Computed values

When In₄MgSc₂Y [R3̄m] is calculated with r²SCAN, the n(Y 4d) per atom summed over filled states is 2.3, the occupied Y 4d band centre relative to EF is -2.09 eV, the n(Sc 3d) per atom summed over filled states is 1.8, the occupied Sc 3d band centre relative to EF is -1.74 eV, the n(In 5s) per atom summed over filled states is 1.3 and the occupied In 5s band centre relative to EF is -5.91 eV.
When MnAg₂O₃ [C2/m] is calculated with r²SCAN, the ρ is 7.07 g/cc, the decomposition energy ΔEd (compound minus competing phases) is 41 meV atom⁻¹ and the cohesion energy is 3.98 eV/atom.
We ran r²SCAN on TiZnN₂ [Pna2₁] (at 600 K) and found that its frequency below which phonons contribute 50% of κL is 63 cm-1 and its frequency below which phonons contribute 90% of κL is 124 cm-1.
When full-Heusler Pd₂LiGe is calculated with BLYP, the ΔHf is -0.55 eV/atom.
We ran r²SCAN on SnLiFrF₆ [P312] and found that its energy above the ground-state hull is 30 meV atom⁻¹, its ρ is 4.54 g/cc and its ΔEf with SOC is -2.950 eV/atom.
We ran r2SCAN+U on FeYBa₂O₆ [Fm3̄m] and found that its vibrational Helmholtz free energy at 50 K is 55 meV atom⁻¹, its vibrational Helmholtz free energy at 100 K is 53 meV atom⁻¹, its vibrational Helmholtz free energy at 200 K is 42 meV atom⁻¹, its vibrational Helmholtz free energy at 298 K is 22 meV atom⁻¹, its vibrational Helmholtz free energy at 600 K is -76 meV atom⁻¹ and its vibrational Helmholtz free energy at 1000 K is -264 meV atom⁻¹.
We ran r2SCAN+rVV10 on SnGe4Te5 [Immm] and found that its imaginary dielectric function ε2 (interband only) at 0.5 eV is 29, its imaginary dielectric function ε2 (interband only) at 0.75 eV is 61, its imaginary dielectric function ε2 (interband only) at 1 eV is 73, its imaginary dielectric function ε2 (interband only) at 1.25 eV is 95, its imaginary dielectric function ε2 (interband only) at 1.5 eV is 139 and its imaginary dielectric function ε2 (interband only) at 2 eV is 37.
We ran r²SCAN on KRh2As2 [I4/mmm] and found that its elastic stiffness constant C11 is 129 GPa, its elastic stiffness constant C12 is 57.0 GPa, its elastic stiffness constant C13 is 27.6 GPa, its elastic stiffness constant C33 is 53.1 GPa, its elastic stiffness constant C44 is 19.7 GPa and its elastic stiffness constant C66 is 78.8 GPa.
When a Hfᵢ center in Hf₃O₃N₂ [Cmcm] is calculated with r2SCAN with HSE06 band edges (remark: further charges may be stable), the (4+/3+) CTL above the VBM is 2.73 eV, the (4+/3+) CTL below the CBM is 1.84 eV, the (3+/2+) CTL above the VBM is 2.94 eV, the (3+/2+) CTL below the CBM is 1.64 eV, the (2+/1+) CTL above the VBM is 3.06 eV and the (2+/1+) CTL below the CBM is 1.51 eV.
We ran r²SCAN on Zn₅Pd₆Hf [Cmmm] and found that its elastic stiffness constant C44 is 84.4 GPa, its elastic stiffness constant C55 is 69.8 GPa and its elastic stiffness constant C66 is 80.9 GPa.
When the Pm3̄m MgAu(110)/Amm2 KNbO₃(010) interface is calculated with r2SCAN+rVV10, the closest atomic contact across the interface is 1.94 Å and the interface dipole is 0.10 eV.
Measurements on MgSiN2 (Pna21) find a static permittivity of 10 (powder). When orthorhombic MgSiN₂ [Pna2₁] is calculated with r2SCAN+D4, the static relative permittivity is 8.2.
When Sr2UP3 [C2/m] is calculated with r2SCAN+rVV10, the modulus of the U atomic spin moment with SO coupling is 1.36 μ_B.
We ran HSE on CrCdSi₄O₁₀ [P4/ncc] and found that its lowest zone-center optical phonon frequency (negative if imaginary) is 42.52 cm-1.
When the (010) face of Mg₃TeSe₂ [Cc] (outermost layer MgTeSe, subsurface Mg) is calculated with r2SCAN+rVV10, the mean in-plane tensile surface stress is 0.3 N/m.
When an Al_Zn center in ZnBa₃ON₂ [P4/mmm] is calculated with r2SCAN with HSE06 band edges, the number of unpaired electrons in the +1 charge state is 0.00 and the number of unpaired electrons in the 0 charge state is 1.
When C₂H₇N₅O₄ [P2₁/c] is calculated with r2SCAN+rVV10, the n(N 2p) per atom summed over filled states is 3.3 and the occupied N 2p band centre relative to the VBM is -5.70 eV.
We ran r²SCAN on Ga₃Pt₂Sc₃ [P6̄2m] and found that its L* (CIELAB colour) is 81, its colour parameter a* is 2, its CIELAB b* is 7 and its CIELAB chroma C* is 8.
We ran r²SCAN on Al₃ZnPd₄La₂ [P4̄m2] and found that its L* (CIELAB colour) is 82, its colour parameter a* is -3, its CIELAB b* is 12 and its CIELAB chroma C* is 13.
When Nd₅Sb₃ [P6₃/mcm] is calculated with r²SCAN, the a-axis resistivity at 300 K is 120 μΩ-cm and the ρc(300 K) is 40 μΩ-cm.
We ran r2SCAN+rVV10 on C₁₆H₆Cu₂N₁₆ [P2₁/c] and found that its bulk elastic modulus is 17 GPa.
We ran r2SCAN+rVV10 on HoNd₂Cs₃Te₆ [C2/m] and found that its ΔE(VB1–VB2) is 0.00 eV.
When GaMnMoC [P6̄m2] is calculated with r²SCAN, the imaginary dielectric function ε2 (interband only) at 0.5 eV is 54, the imaginary dielectric function ε2 (interband only) at 0.75 eV is 42, the imaginary dielectric function ε2 (interband only) at 1 eV is 45, the imaginary dielectric function ε2 (interband only) at 1.25 eV is 34, the imaginary dielectric function ε2 (interband only) at 1.5 eV is 26 and the imaginary dielectric function ε2 (interband only) at 2 eV is 18.
We ran HSE on BaPdP₂O₈ [C2/m] and found that its theoretical E_gap is 2.61 eV.